DFT (r2SCAN) run on monoclinic SrY2PtO6 (space group P21/c) finished: volume = 14 Å³/atom
DFT (r2SCAN) run on orthorhombic Cu3Ga (space group Imm2) finished: plasma frequency = 7.83 eV, rms Fermi velocity = 10.5 ×10⁵ m/s, resistivity times mean free path = 8.69 ×10⁻¹⁶ Ω m², lowest plasma frequency = 7.56 eV, highest plasma frequency = 8.19 eV, resistivity times mean free path along best axis = 7.73 ×10⁻¹⁶ Ω m²
DFT (r2SCAN) run on trigonal AcGa(PO4)2 (space group P-3) finished: mean Bader charge (Ga) = 2.14 e, mean Bader charge (Ac) = 2.42 e, mean Bader charge (P) = 3.88 e, mean Bader charge (O) = -1.54 e
DFT (r2SCAN) run on tetragonal HfSiO4 (space group I41/amd) finished: volume = 11 Å³/atom; vs experimental value: volume 10.73 Å³/atom (diffraction)
r2SCAN+rVV10 run on orthorhombic NaAgHgBr4 (space group Imma) finished: hole mass (along c) = 1.8 m_e, hole mass (along a) = 1.8 m_e, hole mass (along b) = 4.7 m_e
DFT (r2SCAN) run on rhombohedral Yb2FeAl3 (space group R-3m) finished: mean Bader basin volume (Yb) = 16.8 Å³, mean Bader basin volume (Fe) = 21.3 Å³, mean Bader basin volume (Al) = 19.8 Å³
DFT (r2SCAN) run on tetragonal La2AgAu4Si3 (space group P-4m2) finished: absorption of a small sphere in water (400 to 700 nm) = 17 μm²/μm³, absorption of a small sphere in water (700 to 1350 nm) = 7.0 μm²/μm³
DFT (r2SCAN) run on tetragonal CeNi4Zn8 (space group I4/mmm) finished: density = 8.18 g/cm³, energy above competing phases = 31 meV/atom, cohesive energy = 2.91 eV/atom, states at Fermi level = 0.64 per eV per atom